{"formula": "SrMgAg2", "sg": "P6_3/mmc", "xc": "r2SCAN meta-GGA", "reflectance (450 nm) [%]": 73, "reflectance (550 nm) [%]": 71, "reflectance (633 nm) [%]": 74, "reflectance (650 nm) [%]": 74}
{"formula": "K2CdO2", "sg": "Pbcn", "xc": "r2SCAN meta-GGA", "electron Frohlich coupling": 2.65, "electron polaron binding [meV]": 99, "electron polaron mass [m_e]": 0.71, "mean longitudinal polar phonon [meV]": 36}
{"formula": "CuMnO3F", "sg": "Imma", "xc": "r²SCAN+U", "remark": "has imaginary modes", "most imaginary phonon frequency [cm-1]": -49}
{"formula": "BaSnS2", "sg": "P2_1/c", "xc": "r²SCAN+rVV10", "highest phonon frequency [cm-1]": 309, "highest longitudinal phonon frequency at gamma [cm-1]": 309, "mean phonon frequency [cm-1]": 149, "Debye temperature of the mean phonon frequency [K]": 286, "widest phonon gap [cm-1]": 35, "zero point energy [meV/atom]": 27.8, "measured": "Debye temperature 198 K (monoclinic, powder, calorimetric, heat capacity)"}
{"formula": "Zn7Al5", "sg": "C2/m", "xc": "r2SCAN meta-GGA", "colour CIELAB (L*)": 95, "colour CIELAB (a*)": 0.00, "colour CIELAB (b*)": 0.00, "colour CIELAB (C*)": 1}
{"formula": "NaAgInF6", "sg": "P4_2nm", "xc": "r2SCAN meta-GGA", "energy above hull [meV/atom]": 36, "cohesive energy [eV/atom]": 3.63, "density [g/cm³]": 4.65}
{"formula": "La4PSe3", "sg": "I4/mmm", "xc": "r²SCAN+rVV10", "remark": "metallic, and in good metals electrons carry most of the heat", "bulk over shear modulus": 1.87, "longitudinal sound speed [km/s]": 4.64, "transverse sound speed [km/s]": 2.59, "mean sound speed [km/s]": 2.88, "Debye temperature [K]": 283, "minimum lattice thermal conductivity [W/(m K)]": 0.59}
{"formula": "NdBi2O4Br", "sg": "P4/mmm", "case": "Mg on Nd's site", "xc": "r²SCAN with HSE06 band edges", "remark": "further charges may be stable", "unpaired electrons outside 4f shells (charge +2)": 1, "unpaired electrons outside 4f shells (charge +1)": 0.00, "unpaired electrons outside 4f shells (charge -1)": 0.00}
{"formula": "Tl2ReBr2Cl4", "sg": "I4/mmm", "xc": "r²SCAN+rVV10", "energy above hull [meV/atom]": 1, "cohesive energy [eV/atom]": 3.34, "density [g/cm³]": 6.11, "formation energy with spin-orbit coupling [eV/atom]": -0.962}
{"formula": "LaRh3(0001) surface", "sg": "R-3m", "case": "a half-occupied layer of Rh termination above La", "xc": "r2SCAN meta-GGA", "tensile surface stress averaged over directions [N/m]": 3.0}
{"formula": "CrB-type ThIr", "xc": "r2SCAN meta-GGA", "elastic constant (C44) [GPa]": 41.5, "elastic constant (C55) [GPa]": 41.0, "elastic constant (C66) [GPa]": 2.4}
{"formula": "four-layer hexagonal BaRuO3", "xc": "r²SCAN+rVV10", "density of states within about 0.4 eV of the Fermi level [states/eV per atom]": 0.578}
{"formula": "BaSe3", "sg": "Cmcm", "xc": "r²SCAN+rVV10", "energy above hull [meV/atom]": 88, "cohesive energy [eV/atom]": 3.76, "density [g/cm³]": 4.69, "measured": "BaSe3 (BaS3 type, P-421m): density 5.52 g/cm³ (X-ray powder diffraction)"}
{"formula": "AgGa6Sn", "sg": "P4/mmm", "case": "copper replacing silver (CuAg), sublattice concentration 1/4", "xc": "HSE06 hybrid DFT", "remark": "doubtful: it includes the strain energy of another functional's geometry", "substitution energy [eV]": 0.1}
{"formula": "CdSnAsSb(0 1 0) surface", "sg": "Cc", "case": "film 17.9 angstroms in thickness", "xc": "HSEsol", "surface electron affinity [eV]": 4.3}
{"formula": "AgInSnSe4", "sg": "I-4", "xc": "HSE06 hybrid DFT", "calculated least direct gap [eV]": 1.56, "calculated band gap with spin-orbit coupling [eV]": 1.44, "calculated least direct gap with spin-orbit coupling [eV]": 1.44, "measured": "AgInSnSe4 (tetragonal): band gap 0.94 eV"}